{"formula": "Mg₂InN", "sg": "P6₃/mmc", "xc": "r²SCAN", "average volume per atom [A^3/atom]": 18.0}
{"formula": "Ca₂Pd₃", "sg": "Immm", "xc": "r²SCAN", "average volume per atom [A^3/atom]": 20.9}
{"formula": "ZnIn₂F₄", "sg": "P2₁/m", "xc": "r²SCAN+rVV10", "average volume per atom [A^3/atom]": 16.4}
{"formula": "C₇BrF₄N", "sg": "Pna2₁", "case": "at p = 2 GPa", "xc": "PET-OMAD-S+D3(BJ) (machine-learned potential)", "average volume per atom [A^3/atom]": 12.2, "expt.": "C7BrF4N (Pna21) at ambient pressure: volume = 14.34 Å³/atom (180 K, diffraction)"}
{"formula": "Ba₂Pd₃PtGa₄", "sg": "P4̄m2", "xc": "r²SCAN", "average volume per atom [A^3/atom]": 21.2}
{"formula": "TeO2", "sg": "Fdd2", "case": "+2% uniaxial strain along [010]", "xc": "SOGGA", "remark": "doubtful: it relaxed to a cell whose proportions differ from the given one's by over 8%", "average volume per atom [A^3/atom]": 15.2, "expt.": "unstrained TeO2 (P41212): volume = 14.66 Å³/atom (diffraction)"}
{"formula": "wolframite-type InVO4", "sg": "P2/c", "case": "+1.5% biaxial strain in the (100) plane", "xc": "r²SCAN", "average volume per atom [A^3/atom]": 11.2, "expt.": "unstrained InVO4 (Cmcm): volume = 13.53 Å³/atom (diffraction)"}
{"formula": "La4SbAsSe2", "sg": "P2/m", "xc": "r²SCAN+rVV10", "average volume per atom [A^3/atom]": 30.1}
{"formula": "Li₂MgSnCl₆", "sg": "R3", "xc": "r²SCAN", "average volume per atom [A^3/atom]": 22.4}
{"formula": "LuGe (lutetium monogermanide)", "sg": "Cmcm", "xc": "LDA", "average volume per atom [A^3/atom]": 19.8}
{"formula": "RhBiS", "sg": "P2₁3", "xc": "GGA-PBEsol", "average volume per atom [A^3/atom]": 19.1}
{"formula": "SrGe₇N₁₀", "sg": "Pc", "xc": "r²SCAN", "average volume per atom [A^3/atom]": 13.9}
{"formula": "SrAl₂Ge₂O₈", "sg": "P3̄", "xc": "HSE", "average volume per atom [A^3/atom]": 14.7}
{"formula": "NbAuGa₂", "sg": "P4/mmm", "xc": "r²SCAN", "average volume per atom [A^3/atom]": 16.2}
{"formula": "K₂Ge₂Br₄ICl", "sg": "Pm", "xc": "r²SCAN", "average volume per atom [A^3/atom]": 34.9}
{"formula": "CdZn2SeTe2", "sg": "Imm2", "xc": "GGA-PBEsol", "average volume per atom [A^3/atom]": 27.9}
{"formula": "SrRhGa", "sg": "Pnma", "xc": "r²SCAN", "average volume per atom [A^3/atom]": 21.2}
{"formula": "InSiO", "sg": "R3̄m", "xc": "r²SCAN", "average volume per atom [A^3/atom]": 16.1}
{"formula": "Li₂MgGeTe₄", "sg": "I4̄", "xc": "PBEsol0", "average volume per atom [A^3/atom]": 30.4}
{"formula": "Ti₂Pt₃S₃Se₇", "sg": "P3m1", "case": "at p = 3 GPa", "xc": "rev-vdW-DF2", "average volume per atom [A^3/atom]": 19.4}
{"formula": "Pb₂Sn₂S₃Se", "sg": "R3̄m", "xc": "r²SCAN+rVV10", "average volume per atom [A^3/atom]": 25.8}
{"formula": "K₂Cu₂PaSe₄", "sg": "C2/m", "xc": "r²SCAN+rVV10", "average volume per atom [A^3/atom]": 24.8}
{"formula": "Y6Ru5Ga", "sg": "Immm", "xc": "r²SCAN", "average volume per atom [A^3/atom]": 20.0}
{"formula": "Cs4AsI", "sg": "R-3m", "xc": "r²SCAN", "average volume per atom [A^3/atom]": 59.1}
{"formula": "GeVO₄", "sg": "I4₁md", "xc": "r²SCAN+U", "average volume per atom [A^3/atom]": 9.6}
{"formula": "HfZr₃Cu₂", "sg": "P4mm", "xc": "r²SCAN", "average volume per atom [A^3/atom]": 19.1}
{"formula": "Ti2Ta4VCr11", "sg": "P-3m1", "xc": "r²SCAN", "average volume per atom [A^3/atom]": 13.6}
{"formula": "SrMgTiPt₂", "sg": "I4̄m2", "xc": "PET-OMat-S (machine-learned potential)", "average volume per atom [A^3/atom]": 21.5}
{"formula": "YAg₂In", "sg": "Fm3̄m", "xc": "OFR2", "average volume per atom [A^3/atom]": 20.5, "expt.": "volume = 20.66 Å³/atom (diffraction)"}
{"formula": "AcInOS₂", "sg": "P4/nmm", "xc": "GGA-PBEsol", "average volume per atom [A^3/atom]": 21.6}
{"formula": "LiSiB", "sg": "P6̄m2", "xc": "r²SCAN", "average volume per atom [A^3/atom]": 10.5}
{"formula": "Sr₂AuIn₂", "sg": "Amm2", "xc": "r²SCAN", "average volume per atom [A^3/atom]": 29.8}